Calculated properties

LiZnP [F-43m] (-1% uniaxial strain along [001]) was studied in PBE0, where its calculated Eg equals 2.52 eV. In experiments on unstrained LiZnP (F-43m), the band gap is 2.12 eV (95 K).

Within PBE+D3(BJ), BaSnF4 [P4/nmm] (-2.4% biaxial strain in the (001) plane, other dimensions held) is found to have a calculated Eg of 3.34 eV.

Within PBEsol, BaAlGa [#187] is found to have a calculated Eg of 0.00 eV.

NaCaBiI₆ [#149] was studied in vdW-DF-cx, where its calculated Eg equals 2.60 eV.

Within PBEsol, BeZnS₂ [#160] (+1.5% [0001] uniaxial strain) is found to have a calculated Eg of 2.62 eV.

Within r²SCAN+rVV10, ZnGa2GeN4 [Pmn21] is found to have a calculated Eg of 2.33 eV. As measured, ZnGa2GeN4 (alloy, P63mc) has a band gap of 3.02 eV.

Within LDA, RhCu2Ag [P2/m] is found to have a calculated Eg of 0.00 eV.

Within HSEsol, GaAlN2 [P3m1] (on the lattice of InAlN2) is found to have a calculated Eg of 2.74 eV.

Nb₃SbS₆ [#8] was studied in HSE06, where its calculated Eg equals 0.56 eV.

Within HSE06, KB₃O₅ [#5] is found to have a calculated Eg of 6.70 eV.

Within DD-r²SCANH, Li₂B₄O₇ [#110] is found to have a calculated Eg of 10.22 eV. Measurements on it find an optical gap of 7.3 eV (absorption edge).

LaTiTaO6 [P312] was studied in HSE06, where its calculated Eg equals 5.18 eV.

Within r²SCAN+rVV10, BaSrTi₂O₆ [#38] is found to have a calculated Eg of 2.42 eV. In the lab, Ba0.5Sr0.5TiO3 (alloy, Pm-3m) shows an optical gap of 3.2 eV (film, spin-coated at 8000 rpm on Si(100), annealed 850 C, reflectance Tauc plot).

Within r²SCAN, YPt2Al2 [P4/nmm] is found to have a calculated Eg of 0.00 eV.

cubic AlP (ε = +2% along [001], all other strain components zero) was studied in HSE06@PBE, where its calculated Eg equals 2.28 eV. Experiment gives unstrained AlP (F-43m) a band gap of 2.45 eV (300 K, indirect absorption edge).

MgZnSe₂ [#166] (applied [11-20]–[0001] shear of +1.12%) was studied in HSE06@PBE, where its calculated Eg equals 1.14 eV.

Within HSE06, Cu₂GeSe₃ [#9] is found to have a calculated Eg of 0.46 eV. As measured, it has a band gap of 0.81 eV (300 K, optical absorption edge).

NbNS₄ [#2] was studied in r²SCAN+rVV10, where its calculated Eg equals 1.00 eV.

CsAuO [#139] was studied in G0W0 with spin-orbit coupling, where its calculated Eg equals 2.96 eV.

Within HSE06, scheelite-type HfGeO₄ is found to have a calculated Eg of 6.21 eV.

Within WC, Sn₃As₂ [#224] (external pressure of 1 GPa) is found to have a calculated Eg of 0.00 eV.

Within HSE06, NaGaH₄ [#63] is found to have a calculated Eg of 5.93 eV.

wurtzite BP [#186] was studied in TPSS, where its calculated Eg equals 1.11 eV. In the lab, BP (sphalerite) shows a band gap of 2.1 eV (298 K, approximate).

diamond (C) was studied in r²SCAN, where its calculated Eg equals 4.33 eV. Experimentally, it has a band gap of 5.47 eV (diamond II).